[r²SCAN] Tb(SeO₃)Cl (space group Pnma): αh = 7.38, average LO phonon energy = 43 meV
[r²SCAN] Fe₄Co (space group R3̄m): cell volume per atom = 11.5 Å³/atom
[r²SCAN] MgCu2-type SrPt₂, (100) facet, outermost layer a half layer of Sr, subsurface 2 Pt: average surface stress (fxx + fyy)/2 (positive in tension) = 1.4 N/m
[r²SCAN] NpGa₄ (space group Imma): shortest Ga–Ga distance = 2.60 angstrom, nearest-neighbour bond length d(Np–Ga) = 3.03 angstrom
[PET-OMat-S (machine-learned potential)] GaAl₃N₃P (space group Amm2), at 3 GPa: cell volume per atom = 12.7 Å³/atom
[MS2] alpha-As₂Te₃: incompressibility = 23 GPa [measured: bulk modulus = 24 GPa (powder, high-pressure X-ray diffraction)]
[r²SCAN] CsC8 (space group P6/mmm): L* (CIELAB colour) = 63, CIELAB a* (+ red, − green) = 19, b* value = 63, chroma (C*ab) = 66
[HSE] K₂CaPbO₄ (space group P2/m): mass density = 5.143 g/cm³, mean nearest-neighbour distance = 2.347 angstrom, a-axis lattice constant = 5.912 angstrom, unit cell dimension b = 3.450 angstrom, cell parameter along the c axis = 6.471 angstrom, cell angle beta (conventional cell) = 107.7 °